Within r²SCAN+rVV10, HfTaSi2C4 (P3m1) is found to have a volume of 13 Å³ per atom.
Ni4AuS8 (F-43m) was studied in DFT-r2SCAN, where its volume equals 17 Å³ per atom.
Within r²SCAN+rVV10, NiAuTe2 (R-3m) is found to have a volume of 25 Å³ per atom.
CuAlSe2 (P42/m) (+2.25% equibiaxial strain in (001)) was studied in DFT-PBEsol, where its volume equals 26 Å³ per atom. Experimentally, unstrained CuAlSe2 (I-42d) has a volume of 21.54 Å³/atom (diffraction).
TaW2Co2NiB3 (Pnma) was studied in DFT-r2SCAN, where its volume equals 10 Å³ per atom.
Within Stillinger-Weber (force field), Cd3Zn3S2Te4 (Cm) (+0.5% equibiaxial strain in (001)) is found to have a volume of 28 Å³ per atom.
Within DFT-r2SCAN, Zr3RhO (Cmcm) is found to have a volume of 17 Å³ per atom.
Within PBEsol+D3(BJ), BaLuO6I (P312) (+2% biaxial strain in the (0001) plane) is found to have a volume of 17 Å³ per atom.
Heusler LuNi2Sn (Fm-3m) was studied in DFT-r2SCAN, where its volume equals 16 Å³ per atom. Measurements on LuNi2Sn (Fm-3m) find a volume of 15.97 Å³/atom (diffraction).
CdZn3Te3Se (Pmm2) was studied in DFT-HSE06, where its volume equals 29 Å³ per atom.
Within DFT-r2SCAN, NaEu(SeO4)2 (P-1) is found to have a volume of 14 Å³ per atom.
Within SevenNet-0 (machine-learned potential), K2ZrCl4Br2 (I4/m) is found to have a volume of 33 Å³ per atom.
Within r²SCAN+rVV10, CsTlGeTe3 (P-1) is found to have a volume of 39 Å³ per atom.
NaCoGaF6 (P-31c) was studied in r²SCAN+U, where its volume equals 13 Å³ per atom.
Within PET-OMat-S (machine-learned potential), orthorhombic Ta3N5 (uniaxially strained by +3% along [001]) is found to have a volume of 13 Å³ per atom. Experimentally, unstrained Ta3N5 (Cmcm) has a volume of 12.82 Å³/atom (diffraction).
Within DFT-r2SCAN, TaVWRu (P4mm) is found to have a volume of 15 Å³ per atom.
Within MACE-MPA-0 (machine-learned potential), VTaC2 (R-3m) is found to have a volume of 10 Å³ per atom.
SrZnSi (P-6m2) was studied in revTPSS, where its volume equals 24 Å³ per atom.
K2HfH6 (P-62m) was studied in DFT-r2SCAN, where its volume equals 13 Å³ per atom.
RbKIn2Cl8 (I-4) was studied in r²SCAN+rVV10, where its volume equals 30 Å³ per atom.
Within DFT-r2SCAN, ScAgHfTe4 (Imma) is found to have a volume of 31 Å³ per atom.
Hf2Te (C2/m) was studied in DFT-r2SCAN, where its volume equals 24 Å³ per atom.
Within DFT-HSE06, Sr3Zn2P4 (C2/m) is found to have a volume of 23 Å³ per atom.
DyMg (Pm-3m) was studied in DFT-r2SCAN, where its volume equals 27 Å³ per atom. As measured, it has a volume of 27.13 Å³/atom (diffraction).
Within DFT-r2SCAN, K3DySi2O7 (P63/mcm) is found to have a volume of 15 Å³ per atom. In the lab, K3DySi2O7 (P63/mcm) shows a volume of 15.52 Å³/atom (diffraction).
Within DFT-PBEsol, ScCo2BSi (I4mm) is found to have a volume of 11 Å³ per atom.
Within HISS, Rh2PtCuAl4 (R-3m) is found to have a volume of 13 Å³ per atom.
CuPtCl5 (C2/c) was studied in r²SCAN+rVV10, where its volume equals 23 Å³ per atom.
Within DFT-r2SCAN, K6CdTl6Pb6 (R-3) is found to have a volume of 36 Å³ per atom.
hexagonal Mn3Sn (P63/mmc) was studied in HSEsol, where its volume equals 18 Å³ per atom. As measured, it has a volume of 15.77 Å³/atom (diffraction).
SbGa2Al2N5 (R3m) was studied in DFT-r2SCAN, where its volume equals 12 Å³ per atom.
W6SeS3 (Amm2) was studied in r²SCAN+rVV10, where its volume equals 17 Å³ per atom.